| Compound | Symmetry | System | Theory | Remark | Result | measured |
|---|---|---|---|---|---|---|
| spinel mercury chromium sulfide | - | - | r²SCAN | - | Curie temperature 117 K; mean field temperature 245 K; Curie Weiss temperature 245 K; magnon bandwidth 67 meV; spin wave stiffness 32 meV Å²; exchange stiffness 0.57 pJ/m | Curie-Weiss temperature 140 K (by magnetic susceptibility, on polycrystals and single crystals) |
| Y3PtAl3Sn2 intermetallic | P-62m | - | r²SCAN | - | permittivity at 633 nm (ε1) 8.8; permittivity at 633 nm (ε2) 22 | - |
| YIr3Ga2 intermetallic | P6/mmm | (11-21)-oriented surface, terminated by half a plane of Ir, with YIr2Ga2 beneath | r²SCAN | - | outer atoms move out from slab middle (Ir) -0.49 Å | - |
| Zr5AlSn3 intermetallic | P63/mcm | (10-11)-oriented surface, terminated by half a plane of Al, with Zr beneath | r²SCAN | - | surface energy 1.73 J/m² | - |
| Y6ScPd3 intermetallic | Cmc21 | - | r²SCAN | - | energy of formation -0.49 eV per atom | - |
| scandium tungsten nitride Sc2WN4 | I4/mmm | - | r²SCAN | - | density 7.00 g/cm³; cohesive energy 6.30 eV/atom; states at Fermi level 0.14 per eV per atom | - |
| YAg4Ga2 | Cmmm | - | r²SCAN | - | permittivity at 633 nm (ε1) -11; permittivity at 633 nm (ε2) 12 | - |
| amorphous Ta0.95Si0.05O2.475 | - | - | r2SCAN+rVV10 | a learned potential made the glass; this method failed its lab check; its conductivities tend to be low | Allen-Feldman thermal conductivity (100 K) 0.345 W/(m K); Allen-Feldman thermal conductivity (150 K) 0.455 W/(m K); Allen-Feldman thermal conductivity (200 K) 0.533 W/(m K); Allen-Feldman thermal conductivity (250 K) 0.591 W/(m K); Allen-Feldman thermal conductivity (400 K) 0.693 W/(m K); Allen-Feldman thermal conductivity (500 K) 0.728 W/(m K) | - |
| SeS (selenium monosulfide) | Fddd | (133)-oriented surface, SeS-terminated, with SeS and SeS beneath | r2SCAN+rVV10 | - | outer atoms move out from slab middle (S) -1.50 Å; outer atoms move out from slab middle (Se) 0.22 Å | - |
| Mn4Rh3Pt intermetallic | R-3m | - | r²SCAN | - | volume 14.3 Å³ per atom | - |
| molybdenum manganese telluride MoMn3Te8 | R-3m | - | BEEF-vdW | - | density of states within about 0.4 eV of the Fermi level 0.619 states/eV per atom; spin polarisation near the Fermi level 1.58 %; largest spin moment on one atom 3.092 μB | - |
| barium sulfide Ba2S3 | I41md | - | r2SCAN and r2SCAN+rVV10 | - | highest polar longitudinal frequency 478 cm-1 | - |
| Na2ZnSiTe4 | I-42m | - | r2SCAN+rVV10 | - | quadrupole coupling size (Zn) 2.52 MHz; highest NQR line (Zn) 0.757 MHz; field gradient Vzz (Si) -0.153 ×10²¹ V/m²; field gradient's asymmetry (Si) 0.00; field gradient Vzz (Te) 42.1 ×10²¹ V/m²; field gradient's asymmetry (Te) 0.57 | - |
| magnesium iridium silicide Mg2IrSi2 | P4/mbm | (100)-oriented surface, 9.3 Å film | HSE12s+SOC | - | work function 4.02 eV | - |
| LaGe30MoTe32 | R3m | - | r2SCAN+rVV10 | - | density 6.16 g/cm³; energy above competing phases 89 meV/atom; cohesive energy 3.38 eV/atom; states at Fermi level 0.17 per eV per atom | - |
| a-Y0.9Ta0.1O1.6–GaN interface | - | - | r2SCAN with hybrid band edges | a learned potential made the glass; this method failed a lab check: barrier for electrons | electron barrier 1.385 eV | - |
| barium nickel oxide Ba3NiO4 | R-3c | -2.4% uniaxial strain along [11-20] | PBEsol+DMFT | doubtful: the differences between the cells may be largely numerical noise or rounding | calculated band gap 3.10 eV | - |
| AgRuO3 | R-3 | (10-14) surface, ending in Ag over RuO | r²SCAN | - | surface energy 0.82 J/m² | - |
| CaSb2O6 | C2/m | - | r²SCAN | - | lowest optical phonon at the zone centre (negative if imaginary) 149.1 cm⁻¹; mean electronic relative permittivity 3.472; long-wavelength refractive index (mean over directions) 1.863 | - |
| ordered Sn0.6Ge0.4Se2 | P-3m1 | Pb(Sn) defect (site 2 of 2), 1 in 9 | rVV10 | - | lattice constant a 3.949 Å; lattice constant c 28.12 Å; mean distance from the doped site to its 6 nearest neighbours 2.920 Å; change in volume per atom -0.305 % | - |
| calcium iron hafnium oxide CaFe2HfO6 | R3 | - | MACE-MPA-0 (machine-learned potential) | not the ground state | volume 11.9 Å³ per atom | - |
| inverse spinel magnesium orthostannate | Imma | N(O) defect, site 8i at 0.23 0.25 0.0, in the growth that favours it most | r2SCAN with HSE06 band edges | - | formation energy with Fermi level at valence band top (charge +1) 2.44 eV; formation energy with Fermi level at valence band top (charge 0) 3.36 eV; formation energy with Fermi level at valence band top (charge -1) 5.84 eV | - |
| Ru5Si3(010)/Si3Ge(112) [diamond structure (110)] | - | - | r2SCAN+rVV10 with HSE06 band edges | this method failed a lab check: a barrier's change between two metals on one substrate | electron barrier 0.463 eV; hole barrier 0.362 eV | - |
| Ti11Ta9Ge6C16As2 | R-3m | - | r²SCAN | - | density 8.78 g/cm³; energy above competing phases 64 meV/atom; cohesive energy 6.97 eV/atom; states at Fermi level 0.33 per eV per atom | - |